{"compound": "KH2PO2 (potassium phosphinate)", "space_group": "C2/c", "method": "r²SCAN+rVV10", "V/N [Å³/atom]": 13.5, "experiment": "volume = 14.32 Å³/atom (296 K, diffraction)"}
{"compound": "VNiTe5", "space_group": "Cmcm", "method": "r²SCAN+rVV10", "V/N [Å³/atom]": 25.3}
{"compound": "L21 GaMnCo2", "method": "LDA", "V/N [Å³/atom]": 10.8}
{"compound": "Ag3BiS2Se2", "space_group": "P1", "method": "PBEsol", "V/N [Å³/atom]": 25.6}
{"compound": "CsTlSe", "space_group": "P4/nmm", "method": "LDA", "V/N [Å³/atom]": 34.8}
{"compound": "Cu2La4O", "space_group": "C2/m", "method": "r²SCAN+rVV10", "V/N [Å³/atom]": 24.2}
{"compound": "Zn3Al", "space_group": "R-3m", "system": "under biaxial strain of +3% in the (0001) plane", "method": "HSE06", "V/N [Å³/atom]": 16.5}
{"compound": "HgSe (mercury(II) selenide)", "space_group": "P3221", "system": "ε_[1-100] = -1.5%, uniaxial", "method": "HSE06", "V/N [Å³/atom]": 29.2, "experiment": "unstrained HgSe (F-43m): volume = 27.98 Å³/atom (diffraction)"}